First-principles data

| crystal | space group | case | functional | remark | result | measured |
|---|---|---|---|---|---|---|
| MgHgSe$_2$ | P3m1 | Hg on the Mg site (HgMg), in the growth that favours it most | r²SCAN+rVV10 with HSE06 band edges | - | formation energy at the VBM for charge state 0 0.05 eV | - |
| Ho$_2$Al$_3$Si$_2$ | C2/m | - | r²SCAN | - | elastic shear modulus 73.1 GPa; modulus of elasticity in tension 175 GPa; ν 0.19; density ρ 5.93 g cm⁻³; modulus of hydrostatic compression 95.0 GPa; universal elastic anisotropy index 0.19 | - |
| DyI2Cl | C2/m | - | r²SCAN+rVV10 | 4f levels left out | energy above the convex hull 29 meV per atom; density ρ 4.73 g cm⁻³; formation energy with SOC -1.937 eV/atom | - |
| CdSbO$_2$F | P2$_1$/m | - | r²SCAN+rVV10 | - | m*$_h$ (4° off [101]) 0.71 m0; b-axis hole mass m$_h$,b 1.0 m0; m*$_h$ (16° off [10$\bar{1}$]) 1.4 m0 | - |
| Ti$_8$MnGa$_2$ | Immm | - | r²SCAN | - | logarithmic derivative of the magnetic moment with respect to volume 3.95; modulus of hydrostatic compression 106 GPa | - |
| ZrS$_3$ | P2$_1$/m | -0.75% uniaxial strain along [001] | SCAN+rVV10 | - | hole eff. mass (directional harmonic avg.) 0.727 m0 | unstrained ZrS3 (P21/m): hole mass 0.49 m_e (along a, nano-ARPES) |
| SrSeO3 | P21/c | Li on Sr's site | r²SCAN+rVV10 with HSE06 band edges | further charges may be stable | (0/1−) acceptor level above the valence band 1.33 eV; (0/1−) acceptor level below the conduction band 4.56 eV | - |
| ScNb$_2$O$_6$ | P2$_1$/c | - | r²SCAN | - | formation enthalpy -3.14 eV/atom | - |
| Pt$_2$S$_3$ | R$\bar{3}$m | - | HSE06 + spin-orbit coupling | - | intrinsic carrier concentration at room temperature 4.8e+21 cm⁻³; intrinsic carrier concentration at 600 K 4.8e+21 cm⁻³; intrinsic carrier concentration at 900 K 4.9e+21 cm⁻³ | - |
| MgMnTe$_2$ | P$\bar{4}$m2 | - | r²SCAN | - | Néel temperature T$_N$ 122 K; mean-field transition temperature T$_{MF}$ 198 K; Curie–Weiss θ -202 K; energy width of the spin-wave spectrum 21 meV; maximum magnon velocity 10 km s⁻¹; lowest magnon velocity 4.7 km s⁻¹ | - |
| Pd4Se | P-421c | - | r²SCAN | - | a-axis plasma energy 2.8 eV; c-axis plasma frequency 2.3 eV | - |
| MnFe$_4$Ni$_{15}$ | P4/mmm | - | r²SCAN | - | magnetic polarization J 1.43 T; spin polarization at E$_F$ -45 % | - |